Computed values

Cu on CdZnTe2(001)
functional: r²SCAN with HSE06 band edges
remark: this method failed a lab check: a barrier's change between two contacts on one III–V crystal; this method failed a lab check: a barrier's change between two nitrides or other such compounds on Si or Ge
p-SBH: 0.85 eV

AuCu4Sb (F-43m)
functional: HSEsol
frequency of the lowest Γ-point optical mode (negative values denote imaginary frequencies): 23.96 1/cm

Ca2AgGe2Si (Fmmm)
functional: r2SCAN
plasma energy: 1.94 eV
rms Fermi velocity ⟨v_F²⟩^(1/2): 4.58 ×10⁵ m/s
ρλ: 62.9 ×10⁻¹⁶ Ω m²
minimum plasma frequency: 1.54 eV
maximum plasma frequency: 2.27 eV
ρλ along the most favorable axis: 47.5 ×10⁻¹⁶ Ω m²

sanguite (KCuCl3) (P21/c, no. 14)
functional: r2SCAN
E above hull: 0.0 meV atom⁻¹
cohesive energy per atom: 3.10 eV atom⁻¹
D_calc: 2.86 g/cm3
experimental value: density 2.86 g/cm³ (monoclinic)

Sr6ZnTc2O12 (C2/m)
functional: r2SCAN
total magnetic moment per atom: 0.00 μ_B/atom

Sn2TeSe3 (Pmn21)
functional: r²SCAN+rVV10
incompressibility: 31 GPa

TlNiAtO6 (P312)
functional: r²SCAN+U
mean Bader charge on thallium atoms: 1.75 e
mean Bader charge on nickel atoms: 1.39 e
mean Bader charge on astatine atoms: 3.25 e
mean Bader charge on oxygen atoms: -1.06 e

TiNbSnC (P63mc, no. 186)
functional: r2SCAN
unscreened Drude ħω_p: 4.74 eV
smallest eigenvalue of the unscreened plasma frequency tensor: 3.08 eV
position of the lowest plasmon resonance: 17.09 eV
fraction of incident sunlight absorbed by an opaque specimen: 45 %
VLT (10 nm film): 28 %
width of the hyperbolic region: 0.00 eV

SnSi4C (Imm2, no. 44), at 12 GPa
functional: r2SCAN
lattice parameter a: 3.457 Å
cell length b: 3.706 Å
unit-cell edge length c: 15.70 Å
D_calc: 4.013 g/cm3
mean nearest-neighbour distance: 2.137 Å
shortest Sn–neighbor distance in the first coordination shell: 2.188 Å

barite-type BaBeF4, mobile electrons
functional: HSE06 + SOC
Seebeck coefficient (1e+18 cm⁻³ doping, 900 K): -554 μV/K
Seebeck coefficient (1e+19 cm⁻³ doping, 900 K): -357 μV/K
Seebeck coefficient (1e+20 cm⁻³ doping, 900 K): -172 μV/K

TbHo3S6 (P21/m, no. 11), Vac_S, 2e site (0.11, 0.25, 0.96)
functional: DD-RSH-CAM
remark: further charges may be stable; 4f levels left out
ε(2+/1+) − Ev: 2.04 eV
Ec − ε(2+/1+): 0.15 eV
ε(1+/0) − Ev: 2.16 eV
Ec − ε(1+/0): 0.04 eV

Ba2AgSi3 (Fddd, no. 70)
functional: r2SCAN
volume: 26.7 A^3/atom
experimental value: volume 26.30 Å³/atom (diffraction)

C10H8CdN6S2 (Cmce, no. 64)
functional: r²SCAN+rVV10
hole density-of-states effective mass: 10 m_0
effective density of states in the valence band at room temperature: 7.9e+20 cm^-3
valence-band separation Ev1 − Ev2: 0.00 eV

BaNiGa (P21/c, no. 14)
functional: r2SCAN
real dielectric function ε1(633 nm): 0.05
Im(ε) at 633 nm: 12

Y3ScO6 (R-3, no. 148), N_O, frac. coords [0.03, 0.21, 0.4], Wyckoff symbol 18f
functional: r²SCAN with HSE06 band edges
no-phonon line energy for electron trapping by the defect in charge state 0: 3.85 eV
reorganisation energy λ for electron capture by a centre of charge 0: 1.09 eV
⟨ħω⟩ (e⁻ capture, initial q = 0): 54 meV
Huang–Rhys factor (lower bound) for electron capture in the 0 charge state: 20.2
photoluminescence peak energy for radiative recombination of a conduction-band electron with the defect in charge state 0: 2.76 eV

CoFeF5 (Immm)
functional: r²SCAN+U and HSE06
strongest IR peak position: 558 1/cm
intensity of the strongest infrared line: 732 km/mol
combined IR intensity of all vibrational modes: 2474 km/mol
highest LO frequency of the IR-active modes: 751 1/cm

W5Mo7 (P2/m, no. 10)
functional: r2SCAN
C44: 140 GPa
C55: 155 GPa
C66: 156 GPa
C15: 0.1 GPa
C25: 22.6 GPa
C35: -22.3 GPa

SrCu2In (R-3m, no. 166)
functional: r2SCAN
incompressibility: 52 GPa

PrRe4Si2 (Cmmm, no. 65)
functional: r2SCAN
Fermi-level DOS projected onto Pr 5d orbitals (per eV per Pr atom): 0.32
Fermi-level DOS projected onto Re 5d orbitals (per eV per Re atom): 0.76
Fermi-level DOS projected onto Si 3p orbitals (per eV per Si atom): 0.25

NbVWSi6 (Fmm2, no. 42)
functional: r2SCAN
lattice parameter a: 4.541 Å
cell length b: 7.917 Å
unit-cell edge length c: 13.59 Å
D_calc: 6.746 g/cm3
mean nearest-neighbour distance: 2.591 Å

ScAg2Au8 (C2/m, no. 12)
functional: r2SCAN
incompressibility: 137 GPa

MnB4 (Immm)
functional: r2SCAN
logarithmic derivative of the magnetic moment with respect to volume: 1.73
inverse volume compressibility: 277 GPa
experimental value: MnB4 (monoclinic, Peierls-distorted, P21/c): bulk modulus 254 GPa (synchrotron powder X-ray diffraction in diamond anvil cell)

CuC4N2H4Cl2 (C2/m), at 6 GPa
functional: r²SCAN+D3(BJ)
lattice parameter a: 11.19 Å
cell length b: 6.699 Å
unit-cell edge length c: 3.399 Å
D_calc: 2.829 g/cm3
mean nearest-neighbour distance: 1.366 Å
shortest N–neighbor distance in the first coordination shell: 1.331 Å
experimental value: CuC4N2H4Cl2 (C2/m): a = 11.971, b = 6.849, c = 3.701 Å (single crystal, single-crystal X-ray diffraction, on the paper's own axes)

W2SeS3 (P-6m2), at 300 K
functional: r²SCAN+rVV10
median group velocity of heat-carrying phonons along the direction of highest thermal conductivity: 2.5 km/s
τ_median of heat carriers along the axis of largest κ: 68 ps

Al12O17 (P63mc, no. 186), (10-10) slab
functional: r2SCAN
specific surface energy: 1.32 J m-2

BaAg2GeTe3S (P1, no. 1), mobile electrons
functional: HSE06 + SOC
Seebeck coefficient (1e+18 cm⁻³ doping, 300 K): -378 μV/K
Seebeck coefficient (1e+19 cm⁻³ doping, 300 K): -187 μV/K
Seebeck coefficient (1e+20 cm⁻³ doping, 300 K): -55 μV/K

ZrPt2S6 (C2/m, no. 12), 2D sheet, 1 layer thick
functional: SevenNet-l3i5+D3(BJ) (machine-learned potential)
energy of cleavage: 0.55 J m-2

LuVF6 (Fm-3m, no. 225)
functional: PBEsol
ΔHf: -3.38 eV atom⁻¹

Li2HfO3 (C2/c, no. 15), Li_Hf
functional: r²SCAN with HSE06 band edges
emission FWHM at room temperature for electron capture in charge state -2: 0.78 eV

SnSb2Te4 (R-3m, no. 166)
functional: HSE06 + SOC
thermopower of the undoped material at room temperature assuming DOS-proportional scattering: 43 μV/K
thermopower of the undoped material at 600 K assuming DOS-proportional scattering: 1 μV/K
thermopower of the undoped material at 900 K assuming DOS-proportional scattering: -8 μV/K

Au3Cu7 (C2/m, no. 12), -1.2% uniaxial deformation along [100]
functional: r²SCAN+SOC
density of electronic states g(E) within roughly 0.2 eV on either side of the Fermi level: 0.274 states/eV per atom

CuSb3(PO4)6 (R3, no. 146)
functional: r²SCAN shifted to the HSE06 gap
energy at which direct absorption first reaches 1 per micrometre: 3.00 eV
theoretical optical absorption onset relative to Eg: 0.03 eV
energy at which direct absorption first reaches 10 per micrometre: 3.04 eV
α_direct at λ = 589 nm: 0.00 per μm
ideal solar cell efficiency η (thickness L = 0.5 μm, direct absorption): 4.5 %